DFT results

Within DFT-r2SCAN, V₅Co in Cmmm is found to have a rigidity modulus of 67 GPa.
Mn₃FeCo₄ in P4/mmm was studied in DFT-r2SCAN, where its rigidity modulus equals 117 GPa and its elastic modulus equals 295 GPa.
Within DFT-r2SCAN, CeHfN₂ in R-3m is found to have a rigidity modulus of 137 GPa and an elastic modulus of 334 GPa.
In₂S in P31m was studied in r²SCAN+rVV10, where its rigidity modulus equals 13.8 GPa, its elastic modulus equals 36.0 GPa, its Poisson coefficient equals 0.30, its calculated density equals 5.85 g/cm³, its K equals 30.5 GPa and its universal elastic anisotropy index equals 4.0. When In2S (phase not stated) is measured, the density is 5.87 g/cm³.
BiAuO2 in P21/m was studied in DFT-r2SCAN, where its rigidity modulus equals 21.2 GPa, its elastic modulus equals 57.2 GPa, its Poisson coefficient equals 0.35, its calculated density equals 10.4 g/cm³, its K equals 59.9 GPa and its universal elastic anisotropy index equals 2.3.
Within DFT-r2SCAN, Sc₆Ge₂SiS₃ in C2/m is found to have a rigidity modulus of 50.5 GPa, an elastic modulus of 127 GPa, a Poisson coefficient of 0.25, a calculated density of 3.85 g/cm³, a K of 85.4 GPa and a universal elastic anisotropy index of 0.77.
Within DFT-r2SCAN, Sm₂O₃ in Ia-3 is found to have a rigidity modulus of 57.6 GPa, an elastic modulus of 152 GPa, a Poisson coefficient of 0.32, a calculated density of 7.09 g/cm³, a K of 141 GPa and a universal elastic anisotropy index of 0.14. Experiment gives Sm2O3 (Ia-3) a Young's modulus of 183 GPa (cubic), a density of 7.255 g/cm³ (cubic) and a bulk modulus of 149 GPa (powder, equation of state). Experiment gives Sm2O3 (C2/m) a shear modulus of 54.8 GPa (polycrystal, room-temperature moduli extrapolated linearly to zero porosity). Experiment gives Sm2O3 (phase not stated) a Poisson's ratio of 0.32 (293 K).
MgInF3 in Pm-3m was studied in DFT-r2SCAN, where its rigidity modulus equals 38.7 GPa, its elastic modulus equals 99.7 GPa, its Poisson coefficient equals 0.29, its calculated density equals 4.82 g/cm³, its K equals 78.3 GPa and its universal elastic anisotropy index equals 0.06.
MgHf2S4 in C2/m was studied in DFT-r2SCAN, where its rigidity modulus equals 44.5 GPa, its elastic modulus equals 112 GPa, its Poisson coefficient equals 0.26, its calculated density equals 6.14 g/cm³, its K equals 76.2 GPa and its universal elastic anisotropy index equals 0.41.
La₄Rh₂Ga in Cc was studied in DFT-r2SCAN, where its rigidity modulus equals 18.0 GPa, its elastic modulus equals 48.4 GPa, its Poisson coefficient equals 0.34, its calculated density equals 7.24 g/cm³, its K equals 50.7 GPa and its universal elastic anisotropy index equals 0.08.
PtSb₁₅Si₁₆Te₄₈ in P1 was studied in r²SCAN+rVV10, where its rigidity modulus equals 14 GPa and its elastic modulus equals 35 GPa.
NaMn2Te3 in P-3m1 was studied in DFT-r2SCAN, where its rigidity modulus equals 21 GPa and its elastic modulus equals 53 GPa.
Within DFT-r2SCAN, Sc₂Hf₂Ag in I4/mmm is found to have a rigidity modulus of 45.4 GPa, an elastic modulus of 115 GPa, a Poisson coefficient of 0.27, a calculated density of 8.43 g/cm³, a K of 82.5 GPa and a universal elastic anisotropy index of 0.57.
Within DFT-r2SCAN, Heusler SmAu₂In is found to have a rigidity modulus of 21.6 GPa, an elastic modulus of 60.4 GPa, a Poisson coefficient of 0.40, a calculated density of 12.6 g/cm³, a K of 97.6 GPa and a universal elastic anisotropy index of 0.41.
BaZnCrF₇ in P2₁/c was studied in r²SCAN+U, where its rigidity modulus equals 30.5 GPa, its elastic modulus equals 79.4 GPa, its Poisson coefficient equals 0.30, its calculated density equals 4.93 g/cm³, its K equals 66.2 GPa and its universal elastic anisotropy index equals 0.43.
La₅AlSi₂ in I4/mcm was studied in DFT-r2SCAN, where its rigidity modulus equals 24.2 GPa, its elastic modulus equals 61.5 GPa, its Poisson coefficient equals 0.27, its calculated density equals 5.48 g/cm³, its K equals 43.0 GPa and its universal elastic anisotropy index equals 0.37.